Calculated properties

| formula | case | lab value | method | remark | result |
|---|---|---|---|---|---|
| L12 VPd3 | +0.5% biaxial strain in the (001) plane | - | WC | doubtful | Fermi-surface average of v_F 2.080 10⁵ m/s |
| B2 TiAu | - | TiAu (orthorhombic Pmma): ordered moment = 0.15 μB (for Ti, neutron diffraction) | LDA | - | Fermi-surface average of v_F 2.654 10⁵ m/s; largest local spin magnetic moment μ_spin 0.000 Bohr magnetons |